We ran r2SCAN+rVV10 on C7H8N2OS (P21/c) and found that its average partial charge on carbon by Bader partitioning is 0.35 e, its average partial charge on hydrogen by Bader partitioning is 0.14 e, its average partial charge on oxygen by Bader partitioning is -1.23 e, its average partial charge on nitrogen by Bader partitioning is -1.33 e and its average partial charge on sulfur by Bader partitioning is 0.36 e.
We ran DFT-HSE06 on BaNbS3 (Pm-3m) and found that its calculated energy band gap is 0.0 eV.
When SnGeSi2O8 (Pm) is calculated with LAK (remark: doubtful: it includes the strain energy of another functional's geometry), the E_form is -2.3 eV atom⁻¹.
When ordered Ta0.5Nb2.5Rh (P-4m2) is calculated with DFT-r2SCAN, the spectral width of the indefinite-permittivity range is 0.00 eV and the average interband contribution to Im(ε) in the 800–2500 nm range is 67.
When ordered GeTe0.875Se0.125 (R3m) is calculated with HSE06 + spin-orbit coupling, the ratio of a-axis electrical conductivity to relaxation time at 300 K without doping is 8.7e-05 ×10¹⁸ per Ω m s, the ratio of a-axis electrical conductivity to relaxation time at 600 K without doping is 0.041 ×10¹⁸ per Ω m s, the ratio of a-axis electrical conductivity to relaxation time at 900 K without doping is 0.46 ×10¹⁸ per Ω m s, the relaxation-time-normalized electrical conductivity of the undoped crystal parallel to the c axis at 300 K is 0.00015 ×10¹⁸ per Ω m s, the relaxation-time-normalized electrical conductivity of the undoped crystal parallel to the c axis at 600 K is 0.052 ×10¹⁸ per Ω m s and the relaxation-time-normalized electrical conductivity of the undoped crystal parallel to the c axis at 900 K is 0.48 ×10¹⁸ per Ω m s.
We ran PET-OMAD-S (machine-learned potential) on Mg2HfTiN4 (P2/m) (uniaxially strained by +1% along [001]) and found that its strain energy is 1.327 meV per atom and its uniaxial stress (tension positive) is 4.051 GPa.
When normal spinel Mg2SnO4 is calculated with LAK, the reciprocal of the direction-averaged inverse hole effective mass is 0.874 m_0.
When BaAl2SnO6 (R-3) is calculated with MACE-MPA-0 (machine-learned potential), the bulk modulus K is 112 GPa.
When neutral S_C (next to 6 Zr) in HfZrCS (P-3m1) (32 atoms per supercell, pure elements as reference) is calculated with DFT-HSE06 (remark: doubtful: it includes the strain energy of another functional's geometry), the formation energy is 0.3 eV.
We ran DFT-r2SCAN on Mg6CuIn (I4/mmm) and found that its unscreened intraband plasma energy is 7.52 eV, its lowest of the three principal unscreened plasma energies is 7.44 eV, its lowest plasmon frequency is 11.51 eV, its plasmonic figure of merit −ε′/ε″ at 633 nm is 2.2, its solar absorptivity of the opaque material is 13 % and its daylight transmittance of a 10 nm film is 21 %.
We ran HSE06+D3 on an isolated sheet of MoSSe (Pnnm) (1-layer-thick film) and found that its energy of cleavage is 0.3 J m-2.
When CuH (P63mc) is calculated with DFT-r2SCAN, the atomic volume is 8 Å^3/atom. When it is measured, the volume is 8.36 Å³/atom (diffraction).
When B4 MgSe ((10-10) plane strained biaxially by +1.2%) is calculated with DFT-r2SCAN, the frequency of the lowest Γ-point optical mode (negative values denote imaginary frequencies) is 60.29 cm⁻¹, the Tr(κL)/3 at 300 K is 25.69 W/(m K), the κ_lat ⊥ c at 300 K is 24.53 W/(m K), the lattice thermal conductivity parallel to c (300 K) is 28.00 W/(m K) and the direction-averaged lattice contribution to the thermal conductivity at 300 K with every element isotopically pure is 28.50 W/(m K).
When Fe_Si in orthorhombic BaSi2O5 (in the growth limit that most favours this defect) is calculated with r2SCAN with HSE06 band edges (remark: further charges may be stable), the defect formation energy at the valence band maximum (q = -1) is 4.13 eV, the defect formation energy at the valence band maximum (q = -2) is 9.82 eV and the defect formation energy at the valence band maximum (q = -3) is 17.14 eV.
We ran DFT-r2SCAN on Sc2Fe3Al (P63/mmc) and found that its bulk modulus K is 103 GPa.
We ran DFT-r2SCAN on Sc5Mg2NiPd2 (P4/mbm) and found that its ε2 at 3 eV excluding the intraband (Drude) term is 9.2 and its ε2 at 5 eV excluding the intraband (Drude) term is 8.6.
When L12 Ni3Si ((110) plane strained biaxially by +1%) is calculated with AM05, the calculated energy band gap is 0.0 eV. In experiments on unstrained Ni3Si (Pm-3m), the band gap is 0 eV (metallic, no gap).
We ran MACE-MPA-0 (machine-learned potential) on a (0001) slab of VSn2 (P6222) (film 4.9 angstroms in thickness) and found that its surface energy per unit area is 0.6 J m-2.
When CuAlSnSe4 (I-4) (+2% biaxial strain in the (001) plane, other dimensions held) is calculated with DFT (LDA), the calculated energy band gap is 0.5 eV. In the lab, unstrained CuAlSnSe4 (tetragonal) shows a band gap of 1.9 eV.
When GdMnRuGe2 (I-4m2) is calculated with MACE-MPA-0 (machine-learned potential) (remark: not the ground state), the frequency of the lowest Γ-point optical mode (negative values denote imaginary frequencies) is 92.80 cm⁻¹.
When v_O in two-layer pseudowollastonite (CaSiO3) (at (0.23, 0.4, 0.39), Wyckoff 8f) is calculated with r2SCAN with HSE06 band edges (remark: further charges may be stable), the N_unpaired (q = +2) is 0.00, the N_unpaired (q = +1) is 1 and the N_unpaired (q = 0) is 0.00.
We ran r2SCAN+rVV10 on RbCmSe4 (P4/nbm) and found that its Cm spin moment magnitude (with SOC) is 6.63 Bohr magnetons.
When SrCuSeF (P4/nmm) is calculated with DFT-r2SCAN, the effective mass of conduction electrons within the a–b plane is 0.27 m_0 and the conduction-band effective mass along c is 0.40 m_0.
When CrSnSbO6 (P42nm) is calculated with r2SCAN+U shifted to the HSE06 gap, the energy at which direct absorption first reaches 1 per micrometre is 4.55 eV, the calculated blueshift of the absorption onset from the bandgap is 0.98 eV, the energy at which direct absorption first reaches 10 per micrometre is 5.14 eV, the optical absorption coefficient for vertical transitions at a wavelength of 589 nm is 0.00 per μm and the limiting efficiency of a 0.5-micrometre-thick solar cell based on the direct absorption spectrum is 0.0 %.